Calculated properties

## H–Si<sub>4</sub>–H film carrying 4.5×10¹² extra electrons per square centimeter
LDA (charged gate) results
Stark shift of the gap: -26 meV
gate voltage: 0.827 V
capacitance-equivalent thickness: 1.84 nm

## Sr2ZnP2 (space group Pmmn)
r2SCAN, with polar phonons by Feynman's polaron results
mass of the electrons' large polaron: 0.328 mₑ

## Si<sub>2</sub>N<sub>2</sub>Te (space group #36)
r2SCAN results
magnetic moment: 0.00 μB per atom

## anatase iridium(IV) oxide
r2SCAN results
volume: 12.1 Å³ per atom
measured: IrO2 (P42/mnm): volume = 10.68 Å³/atom (diffraction)